tetragonal Ca2Sn3 (#127) by r2SCAN => N(EF) with SOC 0.42 per eV per atom
orthorhombic LiSr2PaS5 (#36) by HSE06 => computed band gap 2.41 eV
monoclinic PdP2O7 (#14), T = 300 K by r2SCAN => lattice contribution to the thermal conductivity 6.8 W/m-K, lattice thermal conductivity κl in the absence of isotopic disorder 6.8 W/m-K, lattice thermal conductivity at a grain size of 100 nm 3.9 W/m-K, phononic thermal diffusivity 3.2 mm²/s, CV/V 2.15 MJ/(m³ K), heat-capacity-weighted relative anharmonic linewidth (% of phonon frequency) 1.3
CaSiO3-walstromite, Er substitutional on Ca (Er_Ca), Wyckoff position 2i (0.24, 0.26, 0.0), at the chemical potential limit that most favours the defect by r2SCAN with HSE06 band edges (remark: further charges may be stable) => energy of formation for net charge +1 with the electron chemical potential at the VBM -4.03 eV, energy of formation for net charge -1 with the electron chemical potential at the VBM 7.89 eV
monoclinic Ga2AlAsSe3 (#8) by PBEsol => formation energy from the elements -0.55 eV/atom
tetragonal AgHg2AlS4 (#121), Al vacancy defect (Vac_Al) by r2SCAN with HSE06 band edges (remark: further charges may be stable) => zero-phonon line (ZPL) for hole capture at q = +2 0.82 eV, reorganization energy for hole capture by the q = +2 defect 0.68 eV
TiTaMo2 (Cmcm) by SOGGA (remark: doubtful: it includes the strain energy of another functional's geometry) => formation energy from the elements -0.10 eV/atom
rhombohedral CsLaCd2Te2S2 (10-11) (#166) by r2SCAN+rVV10 => surface energy per unit area 0.43 J m⁻²
triclinic SnSiGeO6 (#1), +2.4% (010) biaxial strain by PBEsol => electron effective mass 0.47 m_e
amorphous Si0.93Al0.07OxNy (N/(N+O) = 0.93) by r2SCAN+rVV10 (remark: a learned potential made the glass) => Born effective charge averaged over Al atoms 2.80 e, Born effective charge averaged over N atoms -2.44 e, Born effective charge averaged over O atoms -2.06 e, Born effective charge averaged over Si atoms 3.28 e
manaksite (KNaMnSi4O10) by r2SCAN+U => C45 -2.4 GPa, C46 0.7 GPa, C56 2.6 GPa
orthorhombic GaPO4 (#20) by r2SCAN => linear pressure coefficient of Eg 27.9 meV/GPa, computed V(dE_g/dV) -0.53 eV, computed slope of the minimum direct gap vs. ln(V/V0) -0.53 eV, incompressibility K 19.2 GPa
amorphous Ti0.56Si0.21Zr0.17Ge0.06O2 by r2SCAN+rVV10 (remark: a learned potential made the glass) => volumetric mass density 3.845 g/cm^3, tensile modulus 98.618 GPa, mean coordination of the cations 5.254, mean bond length 1.921 angstrom, per-atom formation energy -3.169 eV/atom
tetragonal NaNiGaF6 (#102) by r2SCAN+U => convex hull distance ΔE_hull 14 meV atom⁻¹, ρ_calc 4.20 g/cm^3
tetragonal Mn2NiPd5 (#139) by r2SCAN => imaginary part of the dielectric constant due to interband transitions at 3 eV 13, imaginary part of the dielectric constant due to interband transitions at 5 eV 5.4
β-Si3N4, Ir substitutional on Si (Ir_Si) by r2SCAN with HSE06 band edges => (2+/+) charge transition level above the VBM 0.10 eV, (2+/+) charge transition level below the CBM 5.67 eV, (+/0) charge transition level above the VBM 1.79 eV, donor ionization energy (+/0) 3.98 eV, acceptor ionization energy (0/-) 2.91 eV, (0/-) charge transition level below the CBM 2.86 eV
BiTiSe2 (C2/c) by r2SCAN => Ti-projected spin moment magnitude from a calculation with spin-orbit coupling 0.25 μ_B
YbFe2Ge2 (I4/mmm), no spin by r2SCAN => unit-cell parameter a 3.986 angstrom, unit-cell parameter c 9.917 angstrom [measured: YbFe2Ge2 (I4/mmm): a = 3.936, c = 10.455 Å (powder XRD)]
orthorhombic CrMnRu4 (#38) by r2SCAN (remark: metallic, and in good metals electrons carry most of the heat) => Pugh's ductility index (B/G) 1.82, compressional wave velocity 6.12 km/s, shear wave velocity 3.45 km/s, average sound speed v_avg 3.83 km/s, Debye characteristic temperature 481 K, minimum lattice thermal conductivity κ_min 1.3 W/m-K
hexagonal Mo3VS8 (#187), +1.5% (0001) biaxial strain by MS-B86bl => net spin moment 0.08 Bohr magnetons per atom
triclinic MnV(PO4)2F2 (#2), T = 300 K by r2SCAN+U => median velocity of phonons carrying heat along the worst-conducting direction 1.9 km/s, median phonon scattering time for heat-carrying modes in the direction of poorest heat conduction 6.2 ps
V3W3B4 (Amm2) by r2SCAN => shear modulus of elasticity 226 GPa, tensile modulus 548 GPa, Poisson's ratio 0.21, ρ_calc 11.7 g/cm^3, incompressibility K 318 GPa, elastic anisotropy index Aᵁ 0.06
2H-BaNiO3 (#194), (0001) in-plane biaxial strain of +3%, no out-of-plane cell relaxation by PBEsol (remark: doubtful) => direction-averaged optical dielectric constant 6.068, isotropically averaged refractive index n(λ → ∞) 2.463
cubic NbRu2Ga (#225), at the lattice parameters of VRu2Ga by PBEsol => electronic density of states near the Fermi level (within about 0.2 eV) 0.082 states/eV per atom
orthorhombic Y2ScPtAu2In3 (#38) by r2SCAN => C44 51.2 GPa, C55 58.9 GPa, C66 67.3 GPa
tetragonal Rb2CrSnBr6 (#139) by r2SCAN+U+rVV10 => 4p orbital population per Rb atom (occupied states) 6.0, rubidium 4p band centre (filled states only, Fermi level at zero) -11.91 eV, 3d orbital population per Cr atom (occupied states) 4.7, chromium 3d band centre (filled states only, Fermi level at zero) -2.59 eV, 5s orbital population per Sn atom (occupied states) 1.9, tin 5s band centre (filled states only, Fermi level at zero) -6.36 eV
K3Zn2F7 (I4/mmm) by r2SCAN => formation energy from the elements -2.86 eV/atom
monoclinic Hf4WO11 (#5) by HSE06 => computed Eg (direct) 4.88 eV, ρ_calc 7.46 g/cm^3, energy above the lowest-energy combination of other phases 58 meV atom⁻¹
Laves phase Mg2Cu3Si by r2SCAN => electrical resistivity along the a axis at 300 K 10 uOhm cm, ρc(300 K) 4.4 uOhm cm
rhombohedral Ba6Os2ON6 (01-12) (#148), terminated by 2 N, with Ba2Os2N2 beneath by r2SCAN => work function φ 2.91 eV
Bi2MgO6 (P42/mnm), Bi vacancy by r2SCAN with HSE06 band edges (remark: further charges may be stable) => number of unpaired electrons in the +3 charge state 0.00, number of unpaired electrons in the +2 charge state 1
hexagonal MoAl5 (#182), T = 300 K by r2SCAN (remark: metallic, and in good metals electrons carry most of the heat; the lattice part leaves out scattering by electrons, so may be too high) => electronic thermal conductivity LσT at 300 K (Wiedemann–Franz) 62 W/m-K, a-axis phonon thermal conductivity κph 11 W/m-K, LTC along the b-axis 11 W/m-K, lattice thermal conductivity κl in the c direction 14 W/m-K